First-principles data

crystal & space group & functional & remark & magnetic moment per atom [μB/atom] & experimental value \\
\hline
RbCaFe2Br8 & P-1 & r2SCAN+U+rVV10 & - & 0.0 & - \\
LiBaScS3 & Cmcm & r2SCAN & - & 0.0 & - \\
MgCu2ZnO4 & Pmm2 & LDA+U & - & 0.1 & - \\
TaNb2Se5 & Cmcm & r2SCAN+rVV10 & - & 0.0 & - \\
Nb4Si & R-3 & PBEsol & - & 0.0 & - \\
HoFeO3 perovskite & - & r2SCAN & 4f moments left out & 0.0 & saturation moment per atom = 0.0082 μB (orthoferrite, in a saturating field, weak ferromagnetic moment of canted antiferromagnet) \\
Sc2Zn3Ge & Pmm2 & r2SCAN & - & 0.0 & - \\
Ba3LaPt2O9 & C2/c & r2SCAN & - & 0.1 & - \\
EuSe2 & I4/mcm & PBE & - & 2.3 & saturation moment per atom = 2.333 μB (tetragonal, single crystal, in a saturating field, 2 K, isothermal magnetisation) \\
SrTcF6 & R-3 & r2SCAN & - & 0.4 & - \\
CoAuF6 & P-1 & r2SCAN+U+rVV10 & - & 0.0 & - \\
Li10Mg4O9 & P42/nmc & HSE06 & - & 0.0 & - \\